Calculated properties

Compound; Space group; Theory; Result; experiment
rhombohedral In2 Li3; R-3m; DFT (PBE); density of states within about 0.2 eV of the Fermi level 0.217 states/eV per atom; -
MgCNi3; Pm-3m; DFT (r2SCAN); "density of states within about 0.2 eV of the Fermi level 0.840 states/eV per atom; Drude plasma energy (mean over directions) 3.473 eV; resistivity times mean free path, ρλ (mean over directions) 11.01 10⁻¹⁶ Ω m²"; plasma energy = 2.11 eV (polycrystal, 300 K, Drude-Lorentz fit to infrared conductivity)